crystal & symmetry & case & functional & remark & result & experimental value \\
\hline
ZrNiP2 & Pnma & - & r²SCAN & - & mean imaginary dielectric constant ε₂ due to interband transitions at wavelengths of 800 to 2500 nm 31 & - \\
SrCaGa2Si2 & P63/mmc & - & r²SCAN & - & computed E_gap 0.00 eV & - \\
SrTeS3 & P212121 & - & r2SCAN+rVV10 & - & electron effective mass along the a axis 0.42 mₑ; electron mass parallel to the c-axis 2.1 mₑ; electron mass parallel to the b-axis 4.9 mₑ & - \\
zinc-blende AlSb & - & uniaxial strain ∥ [110]: -1% & r²SCAN & without LO-TO splitting & highest Γ-point phonon frequency 318 cm-1 & unstrained AlSb (F-43m): highest zone-centre phonon = 319 cm⁻¹ (infrared reststrahlen reflectivity) \\
Rb₃InSi₅O₁₄H₂ & Cc, No. 9 & - & r²SCAN & - & elastic constant C46 -7.9 GPa & - \\
Sn₅Al₁₂CdO₂₄(20-1) slab & P1, No. 1 & - & r²SCAN & - & E_surf 0.82 J/m^2 & - \\
MnFeIn2O6 & P-6m2 & transition: Néel & HSE06 fit to orders & - & Weiss temperature θ from exchange constants fitted to HSE06 spin-configuration energies -783 K & - \\
In2SnO5 & Pnma & - & HSE06 & - & net magnetic moment μ 0.00 μ_B/atom & - \\
Sr2ZnUO6 & P21/c & - & r²SCAN & - & strontium phonon band centre 129 cm-1; zinc phonon band centre 161 cm-1; uranium phonon band centre 172 cm-1; oxygen phonon band centre 358 cm-1 & - \\
Nb₃TaAsP₃ & Cm, No. 8 & (001) plane strained biaxially by -3% & r²SCAN & - & V/N 15.7 Å³ per atom & - \\
CrFe2AuN & P4/mmm & - & PET-OMat-S (machine-learned potential) & - & formation energy from the elements -0.12 eV per atom & - \\
VMgCuO₄(111) slab & Cmcm, No. 63 & top layer a half-occupied layer of MgO₂, then Cu, from the bulk band edges & r²SCAN & - & CBM depth below vacuum 4.19 eV & - \\